Simulation summary

Experimentally, NiSi (Pnma) has a heat capacity of 45.54 J/(mol K) (298.15 K, adiabatic calorimetry). DFT (r2SCAN) gives ε-FeSi-type nickel monosilicide (NiSi) a molar heat capacity at constant volume at 50 K of 7.2 J/(mol K), a molar heat capacity at constant volume at 100 K of 22.8 J/(mol K), a molar heat capacity at constant volume at 200 K of 38.8 J/(mol K), a molar heat capacity at constant volume at 298 K of 44.2 J/(mol K), a molar heat capacity at constant volume at 600 K of 48.4 J/(mol K) and a molar heat capacity at constant volume at 1000 K of 49.4 J/(mol K).
DFT (r2SCAN) predicts that La8Ru2Zn [C2/m] has an E_above_hull of 92 meV atom⁻¹, a cohesive energy of 4.32 eV/atom, a density of states at the Fermi energy of 0.97 per eV per atom, a Sommerfeld constant without mass enhancement of 25.3 mJ/(mol K²) and a ρ_calc of 6.20 g/cc.
r2SCAN, harmonic, at constant volume predicts that Ba4In6O13 [Iba2] has an isochoric heat capacity at 298 K from r2SCAN harmonic lattice dynamics of 485 J/(mol K).
PBEsol+DMFT gives LaRhAsO [P4/nmm] a γ of 8.140 mJ/(mol K²).
r2SCAN, harmonic gives NdN [P63mc] an edge wavenumber ratio ν_high/ν_low for the first gap in the r2SCAN lattice vibration spectrum (1 in the absence of a gap) of 1.25, a DFT-r2SCAN zero point energy of 49.6 meV atom⁻¹ and a DFT (r2SCAN) vibrational entropy at T = 298 K of 51.4 J/(mol K).
a learned potential, harmonic, at constant volume, without any electrons' part, on a structure that the potential relaxed and DFT didn't gives PbZrO4 [P2/c] a constant-volume heat capacity C_V at 298 K (MLIP, harmonic approximation) of 116.4 J/(mol K).
PBEsol+DMFT gives Ta2Rh2In [I4/mmm] a γ of 9.845 mJ/(mol K²).
r2SCAN, quasi-harmonic to first order, at constant pressure, with the electrons' part, if any predicts that CaWN2 [P21/m] has a r2SCAN isobaric heat capacity at 300 K of 77.6 J/(mol K).
DFT (r2SCAN) gives diiron silicide (Fe2Si) [P-3m1] a phonon contribution to the entropy (T = 50 K) of 1.2 J/(mol K), a phonon contribution to the entropy (T = 100 K) of 10.2 J/(mol K), a phonon contribution to the entropy (T = 200 K) of 37.8 J/(mol K), a phonon contribution to the entropy (T = 298 K) of 61.5 J/(mol K), a phonon contribution to the entropy (T = 600 K) of 109.5 J/(mol K) and a phonon contribution to the entropy (T = 1000 K) of 146.7 J/(mol K).
DFT (r2SCAN) predicts that CaPt2Zn2 [I4/mmm] has an E_above_hull of 38 meV atom⁻¹, a cohesive energy of 4.04 eV/atom, a density of states at the Fermi energy of 0.30 per eV per atom, a Sommerfeld constant without mass enhancement of 3.50 mJ/(mol K²), a ρ_calc of 10.16 g/cc and a formation energy with SOC of -0.740 eV/atom.
DFT (r2SCAN) predicts that Fe5Co4 [I4/mmm] has an E_above_hull of 53 meV atom⁻¹, a cohesive energy of 4.85 eV/atom, a density of states at the Fermi energy of 0.43 per eV per atom, a Sommerfeld constant without mass enhancement of 9.18 mJ/(mol K²) and a ρ_calc of 8.33 g/cc.
DFT (r2SCAN) predicts that Np2Sb [P63/mmc] has an E_above_hull of 372 meV atom⁻¹, a cohesive energy of 4.12 eV/atom, a density of states at the Fermi energy of 1.47 per eV per atom, a Sommerfeld constant without mass enhancement of 10.41 mJ/(mol K²), a ρ_calc of 14.98 g/cc and a formation energy with SOC of -0.358 eV/atom.
DFT (r2SCAN) predicts that ScMn6Sn2Ge4 [P6/mmm] has an E_above_hull of 63 meV atom⁻¹, a cohesive energy of 3.71 eV/atom, a density of states at the Fermi energy of 0.37 per eV per atom, a Sommerfeld constant without mass enhancement of 11.3 mJ/(mol K²), a ρ_calc of 7.50 g/cc and a formation energy with SOC of -0.214 eV/atom.
DFT (r2SCAN) predicts that BaAg2BSe4 [I-42m] has an E_above_hull of 4 meV atom⁻¹, a cohesive energy of 3.75 eV/atom, a density of states at the Fermi energy of 0.47 per eV per atom, a Sommerfeld constant without mass enhancement of 8.80 mJ/(mol K²) and a ρ_calc of 5.98 g/cc.
r2SCAN+rVV10 predicts that C10H14B2Cl4MnN2O4 [P-1] has a molar heat capacity at constant volume at 50 K of 104 J/(mol K), a molar heat capacity at constant volume at 100 K of 204 J/(mol K), a molar heat capacity at constant volume at 200 K of 311 J/(mol K), a molar heat capacity at constant volume at 298 K of 400 J/(mol K), a molar heat capacity at constant volume at 600 K of 610 J/(mol K) and a molar heat capacity at constant volume at 1000 K of 740 J/(mol K).
DFT (r2SCAN) gives Sc7Sb2Te2 [Imm2] an E_above_hull of 69 meV atom⁻¹, a cohesive energy of 4.36 eV/atom, a density of states at the Fermi energy of 0.69 per eV per atom, a Sommerfeld constant without mass enhancement of 17.8 mJ/(mol K²), a ρ_calc of 5.14 g/cc and a formation energy with SOC of -0.915 eV/atom.
DFT (r2SCAN) predicts that CaRh4Sn6 [I-42m] has an E_above_hull of 0.0 meV atom⁻¹, a cohesive energy of 4.54 eV/atom, a density of states at the Fermi energy of 0.26 per eV per atom, a Sommerfeld constant without mass enhancement of 6.7 mJ/(mol K²), a ρ_calc of 8.28 g/cc and a formation energy with SOC of -0.594 eV/atom.
Measurements on Li2S (Fm-3m) find a standard entropy of 60.7 J/(mol K) (cubic, 298 K). DFT (LDA) gives antifluorite lithium sulfide (Li2S) a frequency of the lowest Γ-point optical mode (negative values denote imaginary frequencies) of 355.4 cm⁻¹, an average linear CTE at 300 K of 20.36 ppm/°C, a Grüneisen constant γ at 300 K of 1.199, a heat capacity at constant pressure (300 K) of 62.82 J/(mol K) and an entropy at 298.15 K of 56.70 J/(mol K).
PBEsol+DMFT predicts that CuO2F [C2221] (-3% isotropic strain within the (001) plane) has a γ of 2.576 mJ/(mol K²).
DFT (r2SCAN) predicts that A15 Nb3Ir has a phonon contribution to the entropy (T = 50 K) of 10.0 J/(mol K), a phonon contribution to the entropy (T = 100 K) of 40.8 J/(mol K), a phonon contribution to the entropy (T = 200 K) of 94.4 J/(mol K), a phonon contribution to the entropy (T = 298 K) of 131.2 J/(mol K), a phonon contribution to the entropy (T = 600 K) of 198.8 J/(mol K) and a phonon contribution to the entropy (T = 1000 K) of 249.2 J/(mol K).
DFT (r2SCAN) predicts that Ag3SbF12 [P-1] has a phonon contribution to the entropy (T = 50 K) of 67 J/(mol K), a phonon contribution to the entropy (T = 100 K) of 170 J/(mol K), a phonon contribution to the entropy (T = 200 K) of 339 J/(mol K), a phonon contribution to the entropy (T = 298 K) of 466 J/(mol K), a phonon contribution to the entropy (T = 600 K) of 720 J/(mol K) and a phonon contribution to the entropy (T = 1000 K) of 918 J/(mol K).
DFT (r2SCAN) predicts that U3MnSb5 [P63/mcm] has an E_above_hull of 0.0 meV atom⁻¹, a cohesive energy of 4.19 eV/atom, a density of states at the Fermi energy of 0.53 per eV per atom, a Sommerfeld constant without mass enhancement of 11.16 mJ/(mol K²), a ρ_calc of 9.90 g/cc and a formation energy with SOC of -0.587 eV/atom.
In the lab, Al2O3(H2O) (phase not stated) shows a standard entropy of 16.83 cal/(mol K) (298 K). DFT (r2SCAN) predicts that δ-aluminum oxyhydroxide (AlO(OH)) [Pmn21] has a phonon contribution to the entropy (T = 50 K) of 0.4 J/(mol K), a phonon contribution to the entropy (T = 100 K) of 2.8 J/(mol K), a phonon contribution to the entropy (T = 200 K) of 16.8 J/(mol K), a phonon contribution to the entropy (T = 298 K) of 33.6 J/(mol K), a phonon contribution to the entropy (T = 600 K) of 78.4 J/(mol K) and a phonon contribution to the entropy (T = 1000 K) of 120.0 J/(mol K).
DFT (r2SCAN) gives B2 NiGa [Pm-3m] a phonon contribution to the entropy (T = 50 K) of 6.6 J/(mol K), a phonon contribution to the entropy (T = 100 K) of 23.0 J/(mol K), a phonon contribution to the entropy (T = 200 K) of 50.4 J/(mol K), a phonon contribution to the entropy (T = 298 K) of 68.8 J/(mol K), a phonon contribution to the entropy (T = 600 K) of 102.6 J/(mol K) and a phonon contribution to the entropy (T = 1000 K) of 128.0 J/(mol K).
r2SCAN+rVV10 gives Y4ScSb5 [I4/m] an E_above_hull of 15 meV atom⁻¹, a cohesive energy of 4.89 eV/atom, a density of states at the Fermi energy of 0.12 per eV per atom, a Sommerfeld constant without mass enhancement of 2.9 mJ/(mol K²), a ρ_calc of 5.84 g/cc and a formation energy with SOC of -1.337 eV/atom.
DFT (r2SCAN) predicts that Ba5PdAu4 [P4/mmm] has an E_above_hull of 33 meV atom⁻¹, a cohesive energy of 3.52 eV/atom, a density of states at the Fermi energy of 0.74 per eV per atom, a Sommerfeld constant without mass enhancement of 17.5 mJ/(mol K²), a ρ_calc of 8.46 g/cc and a formation energy with SOC of -0.705 eV/atom.
PBEsol+DMFT gives Rh4Co5 [I4/mmm] a γ of 80.874 mJ/(mol K²).
DFT-PBEsol gives ordered Mg0.8Cd0.2S [I-4m2] a frequency of the lowest Γ-point optical mode (negative values denote imaginary frequencies) of 52.51 cm⁻¹, an average ε_∞ of 4.468, an average linear CTE at 300 K of 3.627 ppm/°C, a Grüneisen constant γ at 300 K of 0.400, a heat capacity at constant pressure (300 K) of 44.40 J/(mol K) and an entropy at 298.15 K of 57.32 J/(mol K).
PBEsol+DMFT predicts that YTiCu [P4/nmm] has a γ of 5.919 mJ/(mol K²).
PBEsol+DMFT predicts that InAuNiSn [P3m1] (+0.75% isotropic strain within the (11-20) plane) has a γ of 5.836 mJ/(mol K²).
r2SCAN, quasi-harmonic to first order, at constant pressure, with the electrons' part, if any predicts that TmZr3 [P63/mmc] has a r2SCAN isobaric heat capacity at 300 K of 99.6 J/(mol K).
DFT-PBEsol predicts that CaCdV2O7 [C2] has an average ε_∞ of 4.238, an average linear CTE at 300 K of 3.448 ppm/°C, a Grüneisen constant γ at 300 K of 0.386, a heat capacity at constant pressure (300 K) of 208.6 J/(mol K), an entropy at 298.15 K of 242.4 J/(mol K) and a long-wavelength index of refraction (isotropic average) of 2.059.